First-principles data

We ran r2SCAN meta-GGA on magnesium zinc titanium oxide (Mg₁₈Zn₈TiO₂₇) (#166) (remark: the magnetic order is undecided) and found that its largest atomic moment is 1.26 μB, its magnetisation is 0.04 T and its lead of parallel spins over the best other order is 0.0 meV per magnetic atom.

When gold titanium telluride (Au₃TiTe₄) (#215) is calculated with r²SCAN+rVV10, the volume is 28.9 Å³ per atom.

When the Moᵢ defect in rhombohedral yttrium oxyfluoride is calculated with DD-RSH-CAM (remark: further charges may be stable), the zero phonon line (electron capture at charge +3) is 5.11 eV, the relaxation energy (electron capture at charge +3) is 1.04 eV, the mean phonon energy (electron capture at charge +3) is 63 meV, the lower bound on the Huang Rhys factor (electron capture at charge +3) is 16.6, the classical barrier to nonradiative capture (electron capture at charge +3) is 3.97 eV and the emission peak if radiative (electron capture at charge +3) is 4.07 eV.

We ran r²SCAN+rVV10 on a Cu₃Au(111)/WSe₂(0001) junction and found that its shortest distance across is 2.64 Å and its interface dipole is 0.95 eV.

We ran BEEF-vdW on scandium niobium silicide (ScNb₂Si) (#123) (on the lattice of ScNb2Al) and found that its lowest optical phonon at the zone centre (negative if imaginary) is 126.0 cm⁻¹.

When amorphous aluminum hafnium silicon oxide (Al₀.₃₈Hf₀.₃₇Si₀.₂₅O₁.₈₁) is calculated with r²SCAN+rVV10 (remark: a learned potential made the glass), the density is 5.370 g/cm³, the Young's modulus is 118.904 GPa, the mean coordination of the cations is 4.958, the mean bond length is 1.906 Å and the formation energy is -3.320 eV/atom.

We ran DFT (PBEsol) on MoMnCu6 (P-6m2) (on the lattice of MoMnCo6) and found that its magnetic moment is 0.45 μB per atom.

When the Mo(Hg) defect in wurtzite-stannite Cu₂HgSiS₄ (1 in 4) is calculated with DFT-LDA, the calculated widest gap near the Fermi level is 0.224 eV and the calculated gap between filled and empty levels is 0.021 eV.

We ran HSE06 hybrid DFT on Tl2Ce2PaS6 (C2/m) and found that its calculated least direct gap is 2.10 eV.

We ran r2SCAN meta-GGA on Heusler Ni₂HfGa and found that its volume is 13.7 Å³ per atom. When it is measured, the volume is 13.81 Å³/atom (diffraction).

We ran r2SCAN meta-GGA on SrRuRhAs2 (I-4m2) and found that its unscreened plasma energy of free electrons is 3.44 eV, its least unscreened plasma energy over polarisations is 2.54 eV, its lowest plasmon is 15.70 eV, its sunlight absorbed by an opaque piece is 53 %, its daylight through a 10 nm film is 30 % and its width of hyperbolic range is 0.00 eV.

When Al on Si's site next to interstitial C in 4H-SiC (P63mc) is calculated with HSE06 hybrid DFT, the net spin moment (charge +3) is 0 μB, the net spin moment (charge +1) is 0 μB, the net spin moment (charge 0) is 1 μB, the net spin moment (charge -1) is 0 μB and the net spin moment (charge -2) is 1 μB.

We ran r2SCAN meta-GGA on intermetallic Ti₂MoRh (#123) and found that its plasma frequency is 5.06 eV, its rms Fermi velocity is 4.87 ×10⁵ m/s, its resistivity times mean free path is 10.5 ×10⁻¹⁶ Ω m², its lowest plasma frequency is 4.61 eV, its highest plasma frequency is 5.86 eV and its resistivity times mean free path along best axis is 7.81 ×10⁻¹⁶ Ω m².

When intermetallic Ca₅In₂Bi₆ (#55) is calculated with r²SCAN+rVV10, the nearest neighbours (In–Bi) is 2.92 Å and the nearest neighbours (Ca–Bi) is 3.23 Å.

We ran r²SCAN with HSE06 band edges on BiScO3 (C2/c) and found that its p type limit above valence band is 1.25 eV.

We ran CHGNet 0.3.0 (machine-learned potential) on monoclinic Pt₃Si (+1.5% biaxial strain in the (001) plane) and found that its energy relative to the unstrained cell is 1.003 meV/atom and its mean in-plane stress, positive in tension is 1.072 GPa.

When R3m InSe(0001) on Fd-3m Si(110), fit 3 is calculated with r²SCAN+rVV10, the work of separation is 0.697 J/m², the shortest distance across is 2.30 Å and the interface dipole is 0.538 eV.

When Cd3ZnO4 (Pmn21) is calculated with r²SCAN+SOC (remark: The undoped crystal's own electrons and holes change the coefficient by 10 μV/K or more up to 10¹⁸ per cm³ at 300 K, up to 10¹⁹ at 600 K and up to 10²⁰ at 900 K, and the second set's often at heavier doping and lower temperature too. Those values, of which some even have their sign reversed, hang on the gap, and on giving electrons and holes the same relaxation time. r2SCAN usually makes a gap too narrow. HSE06 gives these bands a gap of 1.29 eV), the undoped Seebeck coefficient (c, 300 K) is -391 μV/K, the undoped Seebeck coefficient (c, 600 K) is -199 μV/K and the undoped Seebeck coefficient (c, 900 K) is -147 μV/K.

When copper cobalt chromium oxide (Cu₂CoCrO₄) (#12) is calculated with DFT (PBEsol), the lattice constant a is 4.890 Å, the lattice constant b is 2.887 Å, the lattice constant c is 11.36 Å, the density is 6.253 g/cm³, the mean distance to the nearest neighbour is 1.856 Å and the β of the conventional cell is 90.31 °.

When Ag₂HgSI₂ (#36) is calculated with r²SCAN+rVV10, the mean phonon frequency (Ag) is 67 cm-1, the mean phonon frequency (Hg) is 68 cm-1, the mean phonon frequency (S) is 266 cm-1 and the mean phonon frequency (I) is 78 cm-1.

When Ba₂TeSe₂ (#139) is calculated with r²SCAN+SOC, the undoped conductivity over relaxation time (900 K) is 0.0015 ×10¹⁸ per Ω m s.

When Ca2LaCu2 (P4/mbm) is calculated with r2SCAN meta-GGA, the bulk modulus is 38 GPa.

We ran r²SCAN with HSE06's shift on amorphous IGZO (In:Zn:Ga = 71:18:11) (remark: a learned potential made the glass) and found that its refractive index at 633 nm is 2.138.

When RbNaCN₂ (#13) is calculated with r2SCAN meta-GGA, the volume is 17.3 Å³ per atom.